r2SCAN run on MoCr4Al (F-43m) finished: magnetic moment = 0.00 μB per atom
r2SCAN+rVV10 run on YAgTeS (R-3m), (0001) surface plane, terminated by S over Y, from the bulk band edges finished: surface ionization energy = 5.69 eV
r2SCANh run on wurtzite LiBr (P63mc) finished: volume = 25.0 Å³ per atom; vs experiment: LiBr (Fm-3m): volume 20.81 Å³/atom (diffraction)
r2SCAN+rVV10 run on Cs3NbCl7 (P4/mbm) finished: electron effective mass = 3.00 electron masses
r2SCAN run on Hf2Pd3Cu (P4mm) finished: shear modulus = 65.1 GPa, Young's modulus = 173 GPa, Poisson ratio = 0.33, density = 12.5 g/cm³, hydrostatic bulk modulus = 168 GPa, universal anisotropy index = 0.81
r2SCAN run on Tl2ScInO6 (R3) finished: electron mass (in the ab plane) = 0.26 m_e, electron mass (along c) = 0.30 m_e
r2SCAN run on VWRhIr (I-4m2) finished: interband ε2 (0.5 eV) = 47, interband ε2 (0.75 eV) = 15, interband ε2 (1 eV) = 16, interband ε2 (1.25 eV) = 24, interband ε2 (1.5 eV) = 28, interband ε2 (2 eV) = 41
LDA run on Ca3CoC4 (C2/m) finished: lowest optical phonon at the zone centre (negative if imaginary) = 78.83 cm⁻¹
HSE06 run on SnGePb4 (Cm), at 2 GPa finished: density of states within about 0.2 eV of the Fermi level = 0.148 states/eV per atom
PBEsol run on NaLa2Nb6W3Te3O36 (P-3m1) finished: formation energy = -2.20 eV per atom
r2SCAN run on Mg4BiSbN (Cmcm) finished: field gradient Vzz (Bi) = -8.13 ×10²¹ V/m², field gradient's asymmetry (Bi) = 0.78, quadrupole coupling size (Bi) = 83.0 MHz, highest NQR line (Bi) = 13.1 MHz, field gradient Vzz (Sb) = -3.52 ×10²¹ V/m², field gradient's asymmetry (Sb) = 0.63
PBEsol run on Fe8Ni (I4/mmm) finished: lowest optical phonon at the zone centre (negative if imaginary) = 132.9 cm⁻¹